According to GGA-PBEsol, sudburyite (PdSb) (space group P63/mmc) has an elastic stiffness constant C13 of 91.36 GPa, an elastic stiffness constant C33 of 188.2 GPa, an elastic stiffness constant C44 of 46.86 GPa, an orientationally averaged unscreened plasma frequency of 6.770 eV, a Drude plasma frequency for light polarized in the basal plane of 6.844 eV and an intraband plasma energy for polarisation parallel to the c axis of 6.620 eV.
At the r2SCAN meta-GGA level, MoBeB4 (space group P-6m2) shows a magnetic moment per atom of 0.0 μ_B/atom.
At the GFN1-xTB (tight binding) level, Ga2InBAs4 (space group Pm) shows a lowest ω_opt(Γ) (< 0 if imaginary) of -71.48 1/cm.
In experiments on unstrained Al (Fm-3m), the resistivity is 2.8 μΩ cm (bulk value). At the GGA-PBEsol level, Al ((111) plane strained biaxially by -0.8%) shows an electron-phonon resistivity at 300 K of 2 μΩ·cm.
At the HSE06 hybrid DFT level, Cs3AlCl6 (space group Fm-3m) shows a calculated direct band gap of 6.16 eV.
According to HSEsol, a 2D form of PbSb2Te4 (2L, parallel orientation, Te eclipsing Te) has an ionization energy of 5.2 eV.
Experimentally, unstrained MgCO3 (R-3c) has a highest zone-centre phonon of 1446 cm⁻¹ (single crystal, Raman). According to GGA-PBEsol, magnesite (MgCO3) ((0001) plane strained biaxially by -0.5%) (remark: without LO-TO splitting) has a highest phonon wavenumber at q = 0 (without LO–TO splitting) of 1452 1/cm.
At the r2SCAN meta-GGA level, tetragonal AlLiO2 (space group P4/nmm) shows a G-modulus of 103 GPa and a modulus of elasticity of 251 GPa.
According to r2SCAN meta-GGA, KNOF2 (space group Pnma) has a mass density of 2.27 g/cm³, a ΔE vs. competing phases of -13 meV per atom and a cohesive energy (E_coh) of 3.51 eV per atom.
At the HSE06 hybrid DFT level, trigonal Ag2CaSrAs2 (space group P-3m1) shows a V/N of 24 A^3/atom.
At the r2SCAN meta-GGA level, SrSn3 (space group R-3m) shows a mass density of 6.20 g/cm³, a ΔE vs. competing phases of 54 meV per atom, a cohesive energy (E_coh) of 3.28 eV per atom and a density of states at the Fermi level of 0.41 per eV per atom.
According to PET-OMat-S (machine-learned potential), AlN has a lowest ω_opt(Γ) (< 0 if imaginary) of 231.0 1/cm.